Simulation summary

Calculations on K4Br3Cl [Pm-3m] with DFT-PBEsol yield a mean linear thermal expansion coefficient at 300 K of 40.97 10⁻⁶/K, a mean Grüneisen parameter at 300 K of 1.658, a heat capacity at constant pressure at 300 K of 207.84 J/(mol K) and an entropy at 298.15 K of 375.20 J/(mol K).
As measured, Cr (Im-3m) at ambient pressure has a linear thermal expansion coefficient of 6.2 10⁻⁶/K (273 to 373 K), a heat capacity of 23.4 J/(mol K) (293 K) and a standard entropy of 23.8 J/(mol K) (298.15 K, evaluated compilation). As measured, Cr (bcc, Im-3m) at ambient pressure has a Grüneisen parameter of 1.5. With DFT-PBEsol, we obtain for cubic Cr [Im-3m] (under 8 GPa pressure) a mean linear thermal expansion coefficient at 300 K of 5.469 10⁻⁶/K, a mean Grüneisen parameter at 300 K of 1.544, a heat capacity at constant pressure at 300 K of 22.24 J/(mol K) and an entropy at 298.15 K of 21.16 J/(mol K).
When SnTe (Fm-3m) is measured, the linear thermal expansion coefficient is 18.6 10⁻⁶/K (313 to 673 K, high-temperature X-ray diffraction), the heat capacity is 51.5 J/(mol K) (298.15 K) and the standard entropy is 98.7 J/(mol K) (298 K). Calculations on rock-salt SnTe with DFT (LDA) yield a mean linear thermal expansion coefficient at 300 K of 17.50 10⁻⁶/K, a mean Grüneisen parameter at 300 K of 1.980, a heat capacity at constant pressure at 300 K of 50.70 J/(mol K) and an entropy at 298.15 K of 98.60 J/(mol K).
Experimentally, NaF (Fm-3m) has a linear thermal expansion coefficient of 33.5 10⁻⁶/K (300 K), a Grüneisen parameter of 1.72 (298.15 K, thermodynamic), a heat capacity of 46.85 J/(mol K) (298 K) and a standard entropy of 51.16 J/(mol K) (single crystal, 298.15 K). With DFT-PBEsol, we obtain for rock-salt NaF [Fm-3m] a mean linear thermal expansion coefficient at 300 K of 32.20 10⁻⁶/K, a mean Grüneisen parameter at 300 K of 1.573, a heat capacity at constant pressure at 300 K of 47.32 J/(mol K) and an entropy at 298.15 K of 51.74 J/(mol K).
Experiment gives Ta (Im-3m) a linear thermal expansion coefficient of 6.6 10⁻⁶/K (fibre), a Grüneisen parameter of 1.66 (bcc), a heat capacity of 25 J/(mol K) (293 K, listed as c_v) and a standard entropy of 41 J/(mol K) (bcc, 298 K). Calculations on Ta [Im-3m] with DFT-PBE yield a mean linear thermal expansion coefficient at 300 K of 6.914 10⁻⁶/K, a mean Grüneisen parameter at 300 K of 1.777, a heat capacity at constant pressure at 300 K of 25.51 J/(mol K) and an entropy at 298.15 K of 41.91 J/(mol K).
Calculations on Al3BN4 [P-43m] with DFT-PBE yield a mean linear thermal expansion coefficient at 300 K of 3.757 10⁻⁶/K, a mean Grüneisen parameter at 300 K of 0.979, a heat capacity at constant pressure at 300 K of 116.48 J/(mol K) and an entropy at 298.15 K of 72.848 J/(mol K).
In the lab, PbTe (Fm-3m) shows a linear thermal expansion coefficient of 20.4 10⁻⁶/K (300 K), a Grüneisen parameter of 2.03 (rocksalt, temperature-independent value, diffraction), a heat capacity of 50.7 J/(mol K) (NaCl type, 300 K) and a standard entropy of 27.6 cal/(mol K) (single crystal, 298 K). Calculations on rock-salt PbTe [Fm-3m] with DFT-PBEsol yield a mean linear thermal expansion coefficient at 300 K of 18.62 10⁻⁶/K, a mean Grüneisen parameter at 300 K of 2.073, a heat capacity at constant pressure at 300 K of 51.08 J/(mol K) and an entropy at 298.15 K of 109.18 J/(mol K).
As measured, Ca (Fm-3m) has a linear thermal expansion coefficient of 22 10⁻⁶/K (below 300 C), a Grüneisen parameter of 1.1, a heat capacity of 25 J/(mol K) (fcc, 298 K) and a standard entropy of 41.6 J/(mol K) (fcc, 298 K). With DFT-PBEsol, we obtain for α-Ca a mean linear thermal expansion coefficient at 300 K of 20.03 10⁻⁶/K, a mean Grüneisen parameter at 300 K of 1.051, a heat capacity at constant pressure at 300 K of 25.60 J/(mol K) and an entropy at 298.15 K of 42.20 J/(mol K).
Measurements on AlSb (F-43m) find a linear thermal expansion coefficient of 4.2 10⁻⁶/K (300 K), a Grüneisen parameter of 0.6 (high-temperature value, thermal expansion), a heat capacity of 11.07 cal/(mol K) (298 K) and a standard entropy of 63 J/(mol K) (zincblende, 298 K). Calculations on AlSb [F-43m] with PET-OMAD-S (machine-learned potential) yield a mean linear thermal expansion coefficient at 300 K of 2.608 10⁻⁶/K, a mean Grüneisen parameter at 300 K of 0.301, a heat capacity at constant pressure at 300 K of 45.50 J/(mol K) and an entropy at 298.15 K of 65.10 J/(mol K).
Calculations on trigonal CsRbPdC2 [P3m1] with PET-OMAD-S (machine-learned potential) yield a mean linear thermal expansion coefficient at 300 K of 19.53 10⁻⁶/K, a mean Grüneisen parameter at 300 K of 1.087, a heat capacity at constant pressure at 300 K of 108.15 J/(mol K) and an entropy at 298.15 K of 186.45 J/(mol K).
Experimentally, SrS (Fm-3m) has a linear thermal expansion coefficient of 14 10⁻⁶/K (rock salt, 298 K), a heat capacity of 48.7 J/(mol K) (298 K) and a standard entropy of 68.2 J/(mol K) (298.15 K, evaluated compilation). With DFT-PBEsol, we obtain for NaCl-type SrS a mean linear thermal expansion coefficient at 300 K of 13.37 10⁻⁶/K, a mean Grüneisen parameter at 300 K of 1.449, a heat capacity at constant pressure at 300 K of 48.10 J/(mol K) and an entropy at 298.15 K of 67.92 J/(mol K).
With DFT-PBEsol, we obtain for B1 LaSb a mean linear thermal expansion coefficient at 300 K of 10.13 10⁻⁶/K, a mean Grüneisen parameter at 300 K of 1.446, a heat capacity at constant pressure at 300 K of 49.38 J/(mol K) and an entropy at 298.15 K of 86.12 J/(mol K).
With DFT-PBEsol, we obtain for tetragonal Rh2AlZn [P4/mmm] a mean linear thermal expansion coefficient at 300 K of 9.149 10⁻⁶/K, a mean Grüneisen parameter at 300 K of 1.965, a heat capacity at constant pressure at 300 K of 93.60 J/(mol K) and an entropy at 298.15 K of 111.96 J/(mol K).
As measured, SrO (Fm-3m) at ambient pressure has a Grüneisen parameter of 1.74, a heat capacity of 45.03 J/(mol K) (298 K) and a standard entropy of 54.4 J/(mol K) (298.15 K, evaluated compilation). As measured, SrO (NaCl type, Fm-3m) at ambient pressure has a linear thermal expansion coefficient of 13.5 10⁻⁶/K. Calculations on rock-salt SrO (under 9 GPa pressure) with DFT-PBEsol yield a mean linear thermal expansion coefficient at 300 K of 7.774 10⁻⁶/K, a mean Grüneisen parameter at 300 K of 1.339, a heat capacity at constant pressure at 300 K of 44.14 J/(mol K) and an entropy at 298.15 K of 49.60 J/(mol K).
With PET-OMAD-S (machine-learned potential), we obtain for NaCl-type RbH (remark: doubtful) a mean linear thermal expansion coefficient at 300 K of 31.81 10⁻⁶/K, a mean Grüneisen parameter at 300 K of 1.069, a heat capacity at constant pressure at 300 K of 39.94 J/(mol K) and an entropy at 298.15 K of 65.00 J/(mol K).
In the lab, V (Im-3m) shows a linear thermal expansion coefficient of 8.3 10⁻⁶/K (286 to 373 K), a Grüneisen parameter of 1.36 (298 K, heat capacity taken from Debye model, expansion and bulk modulus), a heat capacity of 25 J/(mol K) (bcc) and a standard entropy of 28.9 J/(mol K) (298.15 K, evaluated compilation). Calculations on body-centered cubic V with DFT-PBEsol yield a mean linear thermal expansion coefficient at 300 K of 8.007 10⁻⁶/K, a mean Grüneisen parameter at 300 K of 1.530, a heat capacity at constant pressure at 300 K of 24.58 J/(mol K) and an entropy at 298.15 K of 30.01 J/(mol K).
Calculations on Y4As3P [Pm-3m] with PET-OMAD-S (machine-learned potential) yield a mean linear thermal expansion coefficient at 300 K of 7.006 10⁻⁶/K, a mean Grüneisen parameter at 300 K of 1.045, a heat capacity at constant pressure at 300 K of 189.92 J/(mol K) and an entropy at 298.15 K of 262.88 J/(mol K).
In experiments on MgO (Fm-3m), the linear thermal expansion coefficient is 13.5 10⁻⁶/K (approximate), the Grüneisen parameter is 1.541 (rock salt, 300 K), the heat capacity is 37.15 J/(mol K) (periclase, 298 K) and the standard entropy is 6.4 cal/(mol K) (298 K, low-temperature heat capacity). Calculations on MgO with DFT-PBE yield a mean linear thermal expansion coefficient at 300 K of 11.49 10⁻⁶/K, a mean Grüneisen parameter at 300 K of 1.583, a heat capacity at constant pressure at 300 K of 38.48 J/(mol K) and an entropy at 298.15 K of 28.94 J/(mol K).
Calculations on cubic YAg [Pm-3m] with DFT (LDA) yield a mean linear thermal expansion coefficient at 300 K of 12.35 10⁻⁶/K, a mean Grüneisen parameter at 300 K of 1.639, a heat capacity at constant pressure at 300 K of 50.76 J/(mol K) and an entropy at 298.15 K of 93.74 J/(mol K).
As measured, LiF (Fm-3m) has a linear thermal expansion coefficient of 34.4 10⁻⁶/K (cubic), a Grüneisen parameter of 1.64 (NaCl structure, 298 K, thermal expansion data), a heat capacity of 41.92 J/(mol K) (293 K) and a standard entropy of 35.9 J/(mol K) (cubic, 298 K). With PET-OMAD-S (machine-learned potential), we obtain for LiF a mean linear thermal expansion coefficient at 300 K of 33.52 10⁻⁶/K, a mean Grüneisen parameter at 300 K of 1.895, a heat capacity at constant pressure at 300 K of 42.96 J/(mol K) and an entropy at 298.15 K of 35.86 J/(mol K).
Calculations on B2 RhAl [Pm-3m] (under 6 GPa pressure) with DFT (LDA) yield a mean linear thermal expansion coefficient at 300 K of 7.265 10⁻⁶/K, a mean Grüneisen parameter at 300 K of 1.893, a heat capacity at constant pressure at 300 K of 44.58 J/(mol K) and an entropy at 298.15 K of 47.28 J/(mol K).
With DFT-PBEsol, we obtain for rhombohedral Sc2TiB6 [R-3m] a mean linear thermal expansion coefficient at 300 K of 5.363 10⁻⁶/K, a mean Grüneisen parameter at 300 K of 1.258, a heat capacity at constant pressure at 300 K of 141.75 J/(mol K) and an entropy at 298.15 K of 93.24 J/(mol K).
Calculations on B1 SrTe with PET-OMAD-S (machine-learned potential) yield a mean linear thermal expansion coefficient at 300 K of 14.07 10⁻⁶/K, a mean Grüneisen parameter at 300 K of 1.234, a heat capacity at constant pressure at 300 K of 49.70 J/(mol K) and an entropy at 298.15 K of 92.08 J/(mol K).
Experiment gives Sn (Fd-3m) a linear thermal expansion coefficient of 4.7 10⁻⁶/K (295 K, X-ray powder diffraction), a heat capacity of 6.16 cal/(mol K) (α (grey tin)) and a standard entropy of 44.1 J/(mol K) (grey, 298 K). Experiment gives Sn (tetragonal) a Grüneisen parameter of 2.25 (from thermal expansion, bulk modulus and heat capacity). With PET-OMAD-S (machine-learned potential), we obtain for diamond cubic Sn a mean linear thermal expansion coefficient at 300 K of 4.915 10⁻⁶/K, a mean Grüneisen parameter at 300 K of 0.535, a heat capacity at constant pressure at 300 K of 24.22 J/(mol K) and an entropy at 298.15 K of 45.04 J/(mol K).
With DFT-PBEsol, we obtain for BaAlSiH [P3m1] a mean linear thermal expansion coefficient at 300 K of 11.45 10⁻⁶/K, a mean Grüneisen parameter at 300 K of 1.145, a heat capacity at constant pressure at 300 K of 74.36 J/(mol K) and an entropy at 298.15 K of 94.84 J/(mol K).
Calculations on trigonal Y3Ag2Ir [P-3m1] with PET-OMAD-S (machine-learned potential) yield a mean linear thermal expansion coefficient at 300 K of 12.14 10⁻⁶/K, a mean Grüneisen parameter at 300 K of 1.770, a heat capacity at constant pressure at 300 K of 148.62 J/(mol K) and an entropy at 298.15 K of 262.44 J/(mol K).
Calculations on PtAu [P4/mmm] with PET-OMAD-S (machine-learned potential) yield a mean linear thermal expansion coefficient at 300 K of 11.17 10⁻⁶/K, a mean Grüneisen parameter at 300 K of 2.875, a heat capacity at constant pressure at 300 K of 50.02 J/(mol K) and an entropy at 298.15 K of 85.58 J/(mol K).
In the lab, GeO2 (P42/mnm) shows a linear thermal expansion coefficient of 4.51 10⁻⁶/K (tetragonal, 300 K, directional average), a Grüneisen parameter of 1.166 (rutile, 293 K, thermal, from Hill average bulk modulus, ultrasonic pulse), a heat capacity of 50.166 J/(mol K) (tetragonal, 298 K) and a standard entropy of 39.71 J/(mol K) (crII, 298.15 K). Calculations on rutile GeO2 [P42/mnm] with PET-OMAD-S (machine-learned potential) yield a mean linear thermal expansion coefficient at 300 K of 5.529 10⁻⁶/K, a mean Grüneisen parameter at 300 K of 1.194, a heat capacity at constant pressure at 300 K of 52.50 J/(mol K) and an entropy at 298.15 K of 42.66 J/(mol K).
With DFT-PBE, we obtain for cubic NaLiS [F-43m] a mean linear thermal expansion coefficient at 300 K of 31.88 10⁻⁶/K, a heat capacity at constant pressure at 300 K of 71.70 J/(mol K) and an entropy at 298.15 K of 85.86 J/(mol K).
Measurements on Zr3Al (Pm-3m) find a linear thermal expansion coefficient of 8.46 10⁻⁶/K. With DFT-PBEsol, we obtain for L12 Zr3Al a mean linear thermal expansion coefficient at 300 K of 8.253 10⁻⁶/K, a mean Grüneisen parameter at 300 K of 1.338, a heat capacity at constant pressure at 300 K of 97.04 J/(mol K) and an entropy at 298.15 K of 131.76 J/(mol K).
When C (Fd-3m) is measured, the linear thermal expansion coefficient is 1 10⁻⁶/K (diamond, below 500 C), the Grüneisen parameter is 1.1 (diamond, derived from expansion, compressibility and heat capacity), the heat capacity is 6.1 J/(mol K) (298.15 K, evaluated table of thermochemical data) and the standard entropy is 0.5829 cal/(mol K) (diamond, 298 K). With DFT-PBEsol, we obtain for C [Fd-3m] a mean linear thermal expansion coefficient at 300 K of 1.034 10⁻⁶/K, a mean Grüneisen parameter at 300 K of 0.753, a heat capacity at constant pressure at 300 K of 6.297 J/(mol K) and an entropy at 298.15 K of 2.351 J/(mol K).
With DFT-PBEsol, we obtain for In4Sb3As [P-43m] a mean linear thermal expansion coefficient at 300 K of 5.349 10⁻⁶/K, a mean Grüneisen parameter at 300 K of 0.598, a heat capacity at constant pressure at 300 K of 193.36 J/(mol K) and an entropy at 298.15 K of 346.00 J/(mol K).